{"compound": "V3GeC2", "space_group": "P63/mmc", "method": "r2SCAN", "calculated band gap [eV]": 0.00}
{"compound": "HfOS", "space_group": "P4/nmm", "method": "HSE06", "calculated band gap [eV]": 1.96}
{"compound": "Ba2PrInSe5", "space_group": "Cmc21", "method": "HSE06", "remark": "4f levels left out", "calculated band gap [eV]": 1.90}
{"compound": "Ag2CoS6V2", "space_group": "C2/m", "method": "HSE06", "calculated band gap [eV]": 1.28}
{"compound": "C18H14N2O5", "space_group": "Cmc2_1", "method": "HSE06", "calculated band gap [eV]": 3.48}
{"compound": "Mg2Pd3Pt", "space_group": "Cmmm", "method": "HSE06", "calculated band gap [eV]": 0.00}
{"compound": "CuAlTeS", "space_group": "I212121", "method": "HSE06", "calculated band gap [eV]": 1.77}
{"compound": "Al2Co5In", "space_group": "I4/mmm", "method": "r2SCAN+SOC", "calculated band gap [eV]": 0.00}
{"compound": "F3Fr2Rb", "space_group": "Immm", "method": "HSE06", "calculated band gap [eV]": 6.47}
{"compound": "AsGe", "space_group": "P-1", "method": "HSE06", "calculated band gap [eV]": 1.87, "experiment": "AsGe (monoclinic layered, C2/m): band gap 0.8 eV (single crystal, 77 K, scanning tunnelling spectroscopy)"}
{"compound": "juangodoyite C2CuNa2O6", "space_group": "P2_1/c", "method": "r2SCAN+U", "calculated band gap [eV]": 2.03}
{"compound": "AlGaMo", "space_group": "P1", "method": "r2SCAN", "calculated band gap [eV]": 0.00}
{"compound": "Ag3TaBr2Cl6", "space_group": "C2/m", "method": "HSE06", "calculated band gap [eV]": 2.16}
{"compound": "C12H8CoN2O6", "space_group": "C2/c", "method": "HSE06", "calculated band gap [eV]": 2.57}
{"compound": "Ca8Li16O32Si7", "space_group": "I-42m", "method": "HSE06", "calculated band gap [eV]": 5.23}
{"compound": "O6Sb2Zn", "space_group": "P4_2/mnm", "method": "HSE06+D3", "calculated band gap [eV]": 3.07, "experiment": "band gap 3.35 eV (powder, UV-vis diffuse reflectance)"}
{"compound": "Au2Ti", "space_group": "I4/mmm", "system": "[100] axis strained uniaxially by +2.4%", "method": "HSE06", "calculated band gap [eV]": 0.00}
{"compound": "Cl6K3NaV", "space_group": "R-3c", "method": "HSE06", "calculated band gap [eV]": 4.45}
{"compound": "AsCo2O2Sb", "space_group": "P2_1", "method": "HSE06", "calculated band gap [eV]": 1.99}
{"compound": "HfNZr2", "space_group": "C2", "system": "[100] axis strained uniaxially by -0.5%", "method": "HSE06", "calculated band gap [eV]": 0.00}
{"compound": "AgNi", "space_group": "Pmma", "system": "NSP calculation", "method": "PBEsol+SOC", "calculated band gap [eV]": 0.00}
{"compound": "Ag2Mo3O16Te3", "space_group": "C2", "method": "HSE06", "calculated band gap [eV]": 3.30, "experiment": "band gap 2.85 eV"}
{"compound": "PS4Sc", "space_group": "P2_1/c", "method": "r2SCAN+rVV10", "calculated band gap [eV]": 2.02}
{"compound": "Ge3SeTe2", "space_group": "I4/mmm", "method": "PBEsol", "remark": "doubtful: the gap is so narrow that the bands may be crossed or inverted", "calculated band gap [eV]": 0.03}
{"compound": "O6ScTa3", "space_group": "P6_322", "method": "HSE06", "calculated band gap [eV]": 2.06}
{"compound": "Cs3Rb2TlBr6", "space_group": "C2/m", "method": "r2SCAN+rVV10", "calculated band gap [eV]": 4.12}
{"compound": "BiEuO9W2", "space_group": "Pnma", "system": "with r2SCAN cell and atomic positions", "method": "r2SCAN0", "calculated band gap [eV]": 4.15}
{"compound": "ordered Y3Mg0.5Zn0.5", "space_group": "I4/mmm", "method": "r2SCAN", "calculated band gap [eV]": 0.00}
{"compound": "IrMgSr", "space_group": "Pnma", "method": "r2SCAN", "calculated band gap [eV]": 0.00}
{"compound": "Cu7In", "space_group": "Fm-3m", "method": "LDA", "calculated band gap [eV]": 0.00}
{"compound": "BNbNi2O6", "space_group": "Pnma", "method": "HSE06", "calculated band gap [eV]": 4.41}
{"compound": "CaHgO2", "space_group": "R-3m", "method": "an optimally tuned hybrid with spin-orbit coupling", "calculated band gap [eV]": 4.46}